Simulation summary

| crystal | space group | system | method | E$_{vac}$ − E$_{VBM}$ [eV] | measured |
|---|---|---|---|---|---|
| MgTi$_3$O$_6$ | - | (11$\bar{2}$0) surface slab, about 8 Å thick (on the ordered crystal's own axes), with C for the outermost O | HSE06 | 5.33 | - |
| monoclinic FeRuO$_4$ | P2$_1$/c | (11$\bar{1}$) surface, terminated by 0.25 O (out of O), with O beneath, from the bulk band edges | r2SCAN | 6.84 | - |
| orthorhombic MgSn$_2$O$_3$ | Pnma | (001) surface, O-terminated, with MgSn beneath, from the bulk band edges | HSE06 | 4.54 | - |
| tetragonal BaCuSeF | P4/nmm | (100) surface, 4.2 Å film | LDA | 3.96 | BaCuSeF (P4/nmm): surface ionisation energy = 5.17 eV (film, XPS/UPS) |
| rhombohedral Cs$_4$HgP$_2$ | R$\bar{3}$m | (11$\bar{2}$0) surface, 15.3 Å film | LDA | 1.88 | - |
| tetragonal ordered Mg$_{0.5}$Hg$_{0.5}$SiAs$_2$ | I$\bar{4}$ | (001) surface, terminated by half a layer of HgSi, with 2 As beneath, from the bulk band edges | r2SCAN | 5.23 | - |
| molysite (FeCl3) | R-3 | (10-14) surface, ending in FeCl2 over Cl, from the bulk band edges | HSE06 | 9.05 | - |
| triclinic C$_7$H$_6$CuMo$_2$N$_4$O$_7$ | P$\bar{1}$ | (102) surface, O-terminated, with O and OH beneath, from the bulk band edges | HSE06 | 7.60 | - |
| triclinic Tl$_3$B$_3$S$_{10}$ | P$\bar{1}$ | (112) surface, terminated by 2 S, with 2 S and S beneath, from the bulk band edges | r2SCAN | 5.63 | - |
| inverse spinel MgFe$_2$O$_4$ | Imma | (110) surface, terminated by half a layer of Fe, with MgFeO$_4$ beneath, from the bulk band edges | HSE06 | 6.24 | - |
| orthorhombic BiMg$_2$O$_2$(PO$_4$) | Cmcm | (010) surface, terminated by 2 O, with P beneath, from the bulk band edges | r2SCAN | 8.48 | - |
| triclinic Cu$_5$Sc$_5$O$_{13}$ | P1 | (211) surface, O-terminated, with O and 3 O beneath, from the bulk band edges | r2SCAN | 5.39 | - |